First-principles data

Na$_3$Bi$_2$PuS$_6$ in C2/m by HSE06 -> computed smallest valence-to-conduction band separation at the same k-point 2.82 eV
Na$_2$MgRh$_2$O$_6$ in C2/m by r2SCAN -> Rh-4d N(E$_F$) per eV per Rh atom 0.53, O-2p N(E$_F$) per eV per O atom 0.14
CoSi in Pnma by HSE06 -> min. optical phonon freq. at Γ (imag. as negative) 139.2 cm⁻¹
cotunnite (PbCl2) in Pnma, +0.75% shear strain between [010] and [100] by HSE06 -> electron effective mass m* 0.91 m_e
PbCuPt2O6 in Cmmm, on the lattice of PbPdPt2O6 by LAK -> computed energy band gap 0.0 eV
β-CuSCN in P6$_3$mc, silicon-for-nitrogen substitution by HSE06 -> (0/+) CTL above the VBM 0.52 eV, (0/+) CTL below the CBM 2.68 eV, (−/0) CTL above the VBM 1.64 eV, (−/0) CTL below the CBM 1.55 eV
PbS in Cmcm by r2SCAN+rVV10 -> electron effective mass m* 0.24 m_e; vs measured: PbS (Fm-3m): electron mass 0.1 m_e
VRh$_6$Ir in P4/mmm by r2SCAN -> mean Bader charge on vanadium atoms 1.27 e, mean Bader charge on rhodium atoms -0.18 e, mean Bader charge on iridium atoms -0.18 e
ferroelectric LiTaO3 in R3c by HSE06 -> E$_{form}$ -2.8 eV atom⁻¹; vs measured: formation enthalpy -1416 kJ/mol (rhombohedral, powder, 298 K, oxide melt solution calorimetry with thermochemical cycle)
TiNb4Tc5 in P4/mmm by r2SCAN -> number of electrons in occupied 3d states per Ti atom 2.8, mean energy of the filled titanium 3d states measured from the Fermi level -1.90 eV, number of electrons in occupied 4d states per Nb atom 4.1, mean energy of the filled niobium 4d states measured from the Fermi level -2.82 eV, number of electrons in occupied 4d states per Tc atom 6.2, mean energy of the filled technetium 4d states measured from the Fermi level -2.45 eV
Tl2ReF7 in C2/c by HSE06 -> computed smallest valence-to-conduction band separation at the same k-point 4.01 eV
PbZnTe2 in I-42d by PET-OMAD-S (machine-learned potential) -> elastic tensor component C$_{11}$ 55.67 GPa, elastic tensor component C$_{12}$ 40.06 GPa, elastic tensor component C$_{13}$ 26.16 GPa, elastic tensor component C$_{33}$ 27.23 GPa, elastic tensor component C$_{44}$ 7.08 GPa
SiO$_2$(100) [I-42d]/MnS(100) junction by r2SCAN+rVV10 -> shortest interfacial contact distance 1.90 Å
InSbSe in P3m1 by r2SCAN+rVV10 -> average volume per atom 31 Å3/atom
Zr$_3$Pd$_4$As$_4$ in Pm, electrons by r2SCAN + spin-orbit coupling (remark: The undoped crystal's own electrons and holes change the coefficient by 10 μV/K or more up to 10²¹ per cm³ at 300 K, up to 10²¹ at 600 K and up to 10²¹ at 900 K, and the second set's often at heavier doping and lower temperature too. Those values, of which some even have their sign reversed, hang on the overlap, and on giving electrons and holes the same relaxation time. r2SCAN can close a real gap. HSE06 gives these bands no gap) -> (S²σ/τ)_max at T = 300 K 0.74 ×10¹⁰ W/(m K² s), (S²σ/τ)_max at T = 600 K 2.3 ×10¹⁰ W/(m K² s), (S²σ/τ)_max at T = 900 K 2.3 ×10¹⁰ W/(m K² s)
NbTeSe in R3m by r2SCAN+rVV10 -> number of electrons in occupied 4d states per Nb atom 4.2, mean energy of the filled niobium 4d states measured from the Fermi level -2.66 eV, number of electrons in occupied 5s states per Te atom 1.8, mean energy of the filled tellurium 5s states measured from the Fermi level -11.17 eV, number of electrons in occupied 5p states per Te atom 4.1, mean energy of the filled tellurium 5p states measured from the Fermi level -2.77 eV
Ca$_3$Ag$_4$Si$_2$ in C2/m by r2SCAN (remark: metallic, and in good metals electrons carry most of the heat) -> bulk modulus divided by modulus of rigidity 2.43, P-wave velocity V$_P$ 3.85 km/s, transverse sound velocity 1.98 km/s, average acoustic velocity 2.22 km/s, Debye temperature 234 K, minimum lattice thermal conductivity 0.54 W/m·K
WMoVSe6, neutral Mo-on-Se antisite (next to 2 Mo and 1 W) in a sheet, 27-atom cell by r2SCAN (remark: doubtful) -> total magnetization of the cell 1 μB, largest atomic spin magnetic moment 1.099 μB
ScPt$_5$Ga in P4/mmm by r2SCAN -> average interband dielectric loss factor ε″ over the 800–2500 nm band 25
Fr$_2$NaYbAt$_6$ in Fm-3m by r2SCAN+rVV10 -> DOS(E$_F$) 0.93 per eV per atom
Y$_3$HgCd$_3$Ga$_2$ in P-62m by r2SCAN -> Re(ε) at 633 nm 6.2, ε$_2$ at 633 nm 25
diamond cubic Si, defect pair of a chromium interstitial and substitutional gallium by HSE06 (remark: shallow levels aren't counted) -> most positive stable charge state 1 e, lowest stable charge state q$_{min}$ 0 e
La2(SO4)(SeO3)2 in C2/c, temperature: 300 by HSE06 -> κ$_L$ along c at 300 K (HSE06, phonon BTE) 0.83 W/m·K
Si2Te in Cmcm, at 4 GPa by optB88-vdW -> computed energy band gap 0.0 eV